Calculated properties

Crystal	Space group	Theory	Remark	Bulk modulus B_0 [GPa]	observed
tetragonal Mo2N	-	PBE0	-	342	Mo2N (phase not stated): bulk modulus 301 GPa
trigonal Hf3TiC2Se2	#156	r2SCAN meta-GGA	-	167	-
triclinic SnPbGe2Si8	#1	GGA-PBEsol	doubtful: it relaxed to a cell whose proportions differ from the given one's by over 8%	75	-
rhombohedral ordered Hf0.5Zr0.5Mn2	#160	r2SCAN meta-GGA	-	71	-
cubic Nb4Mn4Ni4Al3Ga	#215	PET-OMat-S (machine-learned potential)	-	184	-
spinel CuCr2Se4	-	r2SCAN meta-GGA	-	80	bulk modulus 82 GPa (powder, 300 K, diamond-cell X-ray diffraction in helium)
tetragonal intermetallic Sc3Pd2Ag	#123	r2SCAN meta-GGA	-	108	-
trigonal La6MnGe2S14	#143	r2SCAN meta-GGA	-	64	-
monoclinic HfZr3V4C6N2	#6	PET-OMAD-S (machine-learned potential)	-	258	-
monoclinic intermetallic Ba3In2Al2	#12	r2SCAN meta-GGA	-	28	-
orthorhombic Zr3NiO (zirconium nickel oxide)	#63	r2SCAN meta-GGA	-	162	-
hexagonal Zr4BiAs2P	#187	r2SCAN meta-GGA	-	119	-
tetragonal Na4PtO4 (sodium platinum oxide)	#87	MACE-MPA-0 (machine-learned potential)	-	38	-
orthorhombic intermetallic Y4Pd3Au	#25	r2SCAN meta-GGA	-	89	-
hexagonal Ba2AgAsTe	#194	r2SCAN+rVV10	-	43	-
tetragonal intermetallic Sc3Ru2Ni	#123	GGA-PBEsol	-	142	-